Computed values

## half-Heusler ZrCoSb (F-43m)
HSEsol results
θ_Debye: 425 K
lab value: Debye temperature 376 K (polycrystal, 96% dense, from elastic constants, from pulse-echo sound velocities)

## TiRh (P4/mmm)
r2SCANh results
θ_Debye: 413 K
lab value: TiRh (phase not stated): Debye temperature 383 K (calorimetric)